Calculated properties

Task: estimate the r2SCAN+rVV10 and r2SCAN result for Sr2ZnSbAs (Cmc2_1) (remark: signs depend on the cell's orientation).
Answer: piezoelectric modulus d15 -1.0 pC/N, piezoelectric modulus d24 -7.9 pC/N, piezoelectric modulus d31 2.4 pC/N, piezoelectric modulus d32 -7.4 pC/N and piezoelectric modulus d33 3.9 pC/N

Q: What does r2SCAN with HSE06 band edges give for Pm replacing In in ScInS2 (R-3m) (in the growth environment that most promotes this defect) (remark: further charges may be stable)?
A: The formation energy in the +2 charge state with the Fermi level at the valence band maximum is 0.46 eV, the formation energy in the +1 charge state with the Fermi level at the valence band maximum is 1.28 eV and the formation energy in the 0 charge state with the Fermi level at the valence band maximum is 2.11 eV.

Q: What does BEEF-vdW give for Sb replacing Si (site 2 of 3) in Y2RuIr3Si4 (C222) (on 1 of 12 sublattice sites)?
A: The mean density of states in a window of roughly ±0.4 eV centred on EF is 0.472 states/eV per atom.

Q: What does GGA-PBEsol give for PtSi (Pmmn)?
A: The mean density of states in a window of roughly ±0.4 eV centred on EF is 0.268 states/eV per atom.

Task: estimate the r2SCAN+rVV10 with HSE06 band edges result for P-42m AgIn5Se8(001) on F-43m ZnTe(100).
Answer: valence band step from ZnTe to AgIn5Se8 -1.42 eV and conduction band step from ZnTe to AgIn5Se8 -2.27 eV

Task: estimate the r2SCAN+rVV10 result for La2Te (I4/mmm).
Answer: optical reflectivity R at 450 nm 37 %, optical reflectivity R at 550 nm 56 %, optical reflectivity R at 633 nm 61 % and optical reflectivity R at 650 nm 62 %

Q: What does r²SCAN give for CaGa2O4 (Pna2_1)?
A: The bulk-to-shear modulus ratio is 2.13, the longitudinal wave speed cL is 5.68 km s⁻¹, the transverse sound velocity is 3.05 km s⁻¹, the vm is 3.41 km s⁻¹, the characteristic Debye temperature Θ is 431 K and the glass limit of κ_lat is 1.2 W/(m K).

Task: estimate the r2SCAN+U result for NiTeO4 (P21/c) (at 300 K).
Answer: intragranular κ_lat along the a axis (grain size 100 nm) 9.2 W/(m K), grain-interior phonon thermal conductivity parallel to b at 100 nm grain size 11 W/(m K) and grain-interior phonon thermal conductivity parallel to c at 100 nm grain size 14 W/(m K)

Q: What does r²SCAN give for Sn3Ge2Pb7 (Cm)?
A: The lowest ω_opt(Γ) (< 0 if imaginary) is 13.73 cm⁻¹.

Q: What does r²SCAN give for Ba2PdScO6 (Fm-3m)?
A: The wavelength of the dip in R(λ) is 390 nm and the reflectance at the local minimum of the reflection spectrum is 18 %.

Task: estimate the r2SCAN+rVV10 result for TlZnRuCl6 (P312).
Answer: magnetic moment 0.00 μ_B/atom

Q: What does HSE give for CsKSb2SSe3 (P1) ((001)-plane biaxial strain: -0.75%)?
A: The calculated minimum direct energy gap is 2.354 eV.

Task: estimate the HSE result for C21H15NO3 (P-1).
Answer: calculated lowest direct bandgap 2.75 eV and calculated band gap in the presence of spin-orbit coupling 2.75 eV

Q: What does MACE-MPA-0+D3(BJ) (machine-learned potential) give for CaCe2O4 (Fd-3m)?
A: The polycrystalline longitudinal sound velocity is 5.061 km s⁻¹, the transverse wave speed cT in a polycrystalline solid is 2.301 km s⁻¹ and the θD from elastic constants is 297.9 K.

Measurements on TiH2 (I4/mmm) find a density of 3.91 g/cm³ (face-centred tetragonal) and a bulk modulus of 146 GPa (powder, synchrotron X-ray diffraction in a diamond anvil cell to 34 GPa).
Q: What does r²SCAN give for ε-TiH2 (I4/mmm)?
A: The shear modulus G is 23.9 GPa, the Young's modulus is 67.9 GPa, the ν is 0.42, the density is 3.89 g/cm³, the bulk modulus is 148 GPa and the elastic anisotropy (universal index) is 3.9.

Q: What does HSE give for MgZr2Cu (P4mm) (remark: doubtful: it includes the strain energy of another functional's geometry)?
A: The E_form is -0.09 eV atom⁻¹.